DFT results

Tl₂CN₂ in P-1; r2SCAN+rVV10; vibrational entropy (50 K) 42.0 J/(mol K); vibrational entropy (100 K) 82.0 J/(mol K); vibrational entropy (200 K) 137.0 J/(mol K); vibrational entropy (298 K) 173.5 J/(mol K); vibrational entropy (600 K) 246.0 J/(mol K); vibrational entropy (1000 K) 304.0 J/(mol K)
Sc₃MnPd₁₂ in P4/mmm; r2SCAN; energy above hull 6 meV/atom; cohesive energy 4.77 eV/atom; states at Fermi level 0.71 per eV per atom; unenhanced Sommerfeld coefficient 26.9 mJ/(mol K²); density 9.83 g/cm³
V₄P₃ in C2/m; r2SCAN; energy above hull 12 meV/atom; cohesive energy 5.04 eV/atom; states at Fermi level 0.53 per eV per atom; unenhanced Sommerfeld coefficient 8.68 mJ/(mol K²); density 5.25 g/cm³
Ce₂CuIn₈ in P4/mmm; r2SCAN; cohesive energy 3.24 eV/atom; states at Fermi level 0.53 per eV per atom; unenhanced Sommerfeld coefficient 13.6 mJ/(mol K²); density 7.71 g/cm³
Ni4Cu3 in I4/mmm; PBEsol+DMFT; electronic heat capacity coefficient γ 62.993 mJ/(mol K²)
ε-FeSi-type NiSi; PBEsol+DMFT; electronic heat capacity coefficient γ 1.370 mJ/(mol K²); vs observed: NiSi (Pnma): Sommerfeld coefficient = 1.73 mJ/(mol K²)
PdTaNbTe₆ in Cm; PBEsol+DMFT; electronic heat capacity coefficient γ 6.507 mJ/(mol K²)
MgWO4 in Cmcm; PET-OMAD-S (machine-learned potential); lowest optical phonon at the zone centre (negative if imaginary) 80.81 cm⁻¹; mean linear thermal expansion coefficient at 300 K 14.85 10⁻⁶/K; mean Grüneisen parameter at 300 K 1.032; heat capacity at constant pressure at 300 K 111.96 J/(mol K); entropy at 298.15 K 118.50 J/(mol K); vs observed: MgWO4 (P2/c): linear thermal expansion coefficient = 8.26 10⁻⁶/K (along b, 303 to 873 K, high-temperature powder XRD), heat capacity = 109 J/(mol K) (296.01 K); MgWO4 (monoclinic, P2/c): standard entropy = 101.2 J/(mol K) (298 K)
YAuZn in Pnma; r2SCAN; energy above hull 0.0 meV/atom; cohesive energy 3.75 eV/atom; states at Fermi level 0.61 per eV per atom; unenhanced Sommerfeld coefficient 4.29 mJ/(mol K²); density 9.58 g/cm³; formation energy with spin-orbit coupling -0.782 eV/atom
Sc₂PSe in P4/mmm; PET-OMAD-S (machine-learned potential); lowest optical phonon at the zone centre (negative if imaginary) 112.7 cm⁻¹; mean linear thermal expansion coefficient at 300 K 11.69 10⁻⁶/K; thermal expansion coefficient across the c axis at 300 K 11.80 10⁻⁶/K; thermal expansion coefficient along the c axis at 300 K 11.47 10⁻⁶/K; mean Grüneisen parameter at 300 K 1.528; heat capacity at constant pressure at 300 K 92.52 J/(mol K)
ScMgZr₂ in Pmm2; r2SCAN; energy above hull 78 meV/atom; cohesive energy 4.24 eV/atom; states at Fermi level 0.79 per eV per atom; unenhanced Sommerfeld coefficient 7.44 mJ/(mol K²); density 4.47 g/cm³
CaMg₂Sb₂ in P-3m1, pressure: 4 GPa; PET-OMAD-S (machine-learned potential); lowest optical phonon at the zone centre (negative if imaginary) 86.10 cm⁻¹; mean linear thermal expansion coefficient at 300 K 11.51 10⁻⁶/K; thermal expansion coefficient across the c axis at 300 K 5.211 10⁻⁶/K; thermal expansion coefficient along the c axis at 300 K 24.09 10⁻⁶/K; mean Grüneisen parameter at 300 K 1.294; heat capacity at constant pressure at 300 K 118.30 J/(mol K)
YNb₃O₆ in P-62m; r2SCAN, harmonic; ratio of the lowest phonon gap's upper edge to its lower (1 if there is no gap) by r2SCAN 1.13; zero-point energy by r2SCAN 72.5 meV per atom; vibrational entropy at 298 K by r2SCAN 155 J/(mol K)
La₁₂ScMg₃ in P4/mmm; r2SCAN; energy above hull 39 meV/atom; cohesive energy 3.54 eV/atom; states at Fermi level 1.04 per eV per atom; unenhanced Sommerfeld coefficient 39.2 mJ/(mol K²); density 5.39 g/cm³
MgSc₈S₄ in I4/m; r2SCAN; energy above hull 59 meV/atom; cohesive energy 4.77 eV/atom; states at Fermi level 0.63 per eV per atom; unenhanced Sommerfeld coefficient 19.1 mJ/(mol K²); density 3.11 g/cm³
Ti₃TaN₄ in Pm-3m; r2SCAN, harmonic, at constant volume; harmonic heat capacity at 298 K by r2SCAN 151.2 J/(mol K)